Calculated properties

Experimentally, CdTe (F-43m) has a highest zone-centre phonon of 141 cm⁻¹ (Raman scattering). We ran revPBE+D3 on sphalerite-type CdTe (remark: without LO-TO splitting) and found that its highest optical phonon frequency at Γ is 145 1/cm.
We ran r²SCAN+rVV10 on non-crystalline (SiO2)0.876(B2O3)0.124 (remark: a learned potential made the glass) and found that its high-frequency dielectric constant is 2.13 and its ε_static is 3.66.
We ran r²SCAN+rVV10 on EuAg2GeSe4 (I222) and found that its distance between the nearest germanium and selenium atoms is 2.36 Å, its distance between the nearest silver and selenium atoms is 2.60 Å and its distance between the nearest europium and selenium atoms is 3.21 Å.
In experiments on WCl6 (R-3), the volume is 25.50 Å³/atom (diffraction). We ran rev-vdW-DF2 on WCl6 (R-3) and found that its mean atomic volume is 25.0 Å3/atom.
When Hf3TiSe5Te3 (P3m1) is calculated with BEEF-vdW, the mean atomic volume is 28.4 Å3/atom.
When monoclinic intermetallic TiNb6In2 (C2/m, No. 12) is calculated with r²SCAN, the ΔHf is -0.04 eV per atom.
In experiments on TiNiO3 (R-3), the volume is 10.08 Å³/atom (diffraction). We ran PBEsol on ilmenite TiNiO3 (R-3, No. 148) (remark: not the ground state) and found that its mean atomic volume is 9.8 Å3/atom.
We ran GFN1-xTB (tight binding) on cubic Be3CdTe4 (beryllium cadmium telluride) (P-43m, No. 215) (constrained to the Be3ZnTe4 lattice) and found that its minimum optical phonon frequency ω_min at the Γ point (imaginary modes negative) is 70.36 1/cm.